Calculated properties

## tr3-CaSi2
PET-OMAD-S (machine-learned potential) results
average volume per atom: 21.9 Å³/atom
measured: CaSi2 (P-3m1): volume 22.25 Å³/atom (diffraction)